First-principles data

- CrB-type NbB: HSE lowest zone-center optical phonon frequency (negative if imaginary) 223.1 1/cm
- Heusler MgPd<sub>2</sub>In: PET-OMat-S (machine-learned potential) lowest zone-center optical phonon frequency (negative if imaginary) 97.22 1/cm
- SrYScTe4 in P2/m, +1.6% biaxial strain in the (001) plane: r²SCAN lowest zone-center optical phonon frequency (negative if imaginary) 49.13 1/cm
- NbW<sub>3</sub>Al<sub>4</sub> in Pm: HSE lowest zone-center optical phonon frequency (negative if imaginary) 85.76 1/cm
- V<sub>7</sub>Pt in I4/mmm: r²SCAN lowest zone-center optical phonon frequency (negative if imaginary) 138.8 1/cm
- Sn2SeTe in Pmm2: GGA-PBEsol lowest zone-center optical phonon frequency (negative if imaginary) -52.21 1/cm
- SrMgLaIn in P4mm: PET-MAD-S 1.6 (machine-learned potential) lowest zone-center optical phonon frequency (negative if imaginary) 77.50 1/cm
- NbGa in Cmcm: HSEsol lowest zone-center optical phonon frequency (negative if imaginary) 95.55 1/cm
- NaCdAsO<sub>4</sub> in I-4, lattice fixed to that of NaZnAsO<sub>4</sub>: GGA-PBEsol lowest zone-center optical phonon frequency (negative if imaginary) 114.7 1/cm, average electronic part of the relative permittivity 3.218, mean long-wavelength refractive index 1.794, birefringence (n<sub>e</sub> − n<sub>o</sub>) 0.031
- MgGe<sub>4</sub>O<sub>9</sub> in C2: MACE-MPA-0 (machine-learned potential) lowest zone-center optical phonon frequency (negative if imaginary) -96.27 1/cm
- InGa2P2As in I-4m2: GGA-PBEsol lowest zone-center optical phonon frequency (negative if imaginary) 69.79 1/cm
- K<sub>2</sub>AuF in R-3m: GGA-PBEsol lowest zone-center optical phonon frequency (negative if imaginary) 69.57 1/cm
- Pt2Al in Cmc21, on the lattice of Ni2Al: r²SCAN lowest zone-center optical phonon frequency (negative if imaginary) 94.91 1/cm
- Cd<sub>2</sub>Zn<sub>3</sub>S<sub>2</sub>Te<sub>3</sub> in R3m, at p = 0.5 GPa: MACE-MPA-0 (machine-learned potential) lowest zone-center optical phonon frequency (negative if imaginary) 23.12 1/cm
- Mg<sub>2</sub>CdZnS<sub>4</sub> in I-42m: GGA-PBEsol lowest zone-center optical phonon frequency (negative if imaginary) 76.42 1/cm, average electronic part of the relative permittivity 5.077, average κ<sub>L</sub> at room temperature 9.121 W/(m K), κ<sub>ph</sub>(300 K) perpendicular to the c axis 9.934 W/(m K), direction-averaged lattice contribution to the thermal conductivity at room temperature with every element isotopically pure 9.367 W/(m K), mean long-wavelength refractive index 2.253
- BeTe in P42/mnm, -1% uniaxial strain along [110]: GGA-PBEsol lowest zone-center optical phonon frequency (negative if imaginary) 19.74 1/cm, average electronic part of the relative permittivity 7.154, mean long-wavelength refractive index 2.675; vs measured: unstrained BeTe (F-43m): electronic permittivity = 6.9, refractive index = 2.65 (at 589 nm)
- CdCN2 in R-3m, +0.5% biaxial strain in the (0001) plane: r2SCAN+D3(BJ)-ATM lowest zone-center optical phonon frequency (negative if imaginary) 196.8 1/cm, average electronic part of the relative permittivity 4.142, mean long-wavelength refractive index 2.035, birefringence (n<sub>e</sub> − n<sub>o</sub>) 0.647
- Ba2SnS3 in P-3m1: DFT-LDA lowest zone-center optical phonon frequency (negative if imaginary) 28.08 1/cm
- Mg4SSeTe2 in #38: PET-OMat-S (machine-learned potential) lowest zone-center optical phonon frequency (negative if imaginary) 36.97 1/cm
- In3Ga2P2Sb3 in C2, -1.6% biaxial strain in the (010) plane: GGA-PBEsol lowest zone-center optical phonon frequency (negative if imaginary) 56.05 1/cm
- NiPtOCl<sub>2</sub> in C2/c: GGA-PBEsol lowest zone-center optical phonon frequency (negative if imaginary) 87.15 1/cm
- Fr<sub>2</sub>MoCuI<sub>6</sub> in Fm-3m: PBE0 (remark: not the ground state) lowest zone-center optical phonon frequency (negative if imaginary) -40.64 1/cm
- CaLaRu<sub>2</sub>Sn<sub>2</sub> in P4mm: MACE-MPA-0 (machine-learned potential) lowest zone-center optical phonon frequency (negative if imaginary) 73.02 1/cm
- In<sub>2</sub>Al<sub>2</sub>PAs<sub>3</sub> in P-4m2: r²SCAN lowest zone-center optical phonon frequency (negative if imaginary) 59.40 1/cm
- Fe<sub>2</sub>NiB<sub>3</sub> in R32: GGA-PBEsol lowest zone-center optical phonon frequency (negative if imaginary) 201.5 1/cm
- KLaTl<sub>2</sub>I<sub>6</sub> in R3: SevenNet-0 (machine-learned potential) lowest zone-center optical phonon frequency (negative if imaginary) 20.19 1/cm
- In<sub>2</sub>Ga<sub>2</sub>PAs<sub>3</sub> in R3m, biaxially strained by +3% in the (10-10) plane: optPBE-vdW lowest zone-center optical phonon frequency (negative if imaginary) 36.97 1/cm
- LiNbOsPb in F-43m, on the lattice of LiNbOsSn: DFT-LDA lowest zone-center optical phonon frequency (negative if imaginary) 163.3 1/cm, average electronic part of the relative permittivity 27.30, mean long-wavelength refractive index 5.225, birefringence (n<sub>e</sub> − n<sub>o</sub>) 0.000
- NiIn<sub>2</sub> in P4/mmm: HSE lowest zone-center optical phonon frequency (negative if imaginary) 76.42 1/cm
- AgCo4Sn in F-43m: MACE-MPA-0 (machine-learned potential) lowest zone-center optical phonon frequency (negative if imaginary) 83.84 1/cm
- Mg<sub>3</sub>ZnS<sub>4</sub> in P4/mmm: GGA-PBEsol lowest zone-center optical phonon frequency (negative if imaginary) 28.10 1/cm
- YCo<sub>2</sub>Sn in Fm-3m: MACE-MPA-0 (machine-learned potential) lowest zone-center optical phonon frequency (negative if imaginary) 140.4 1/cm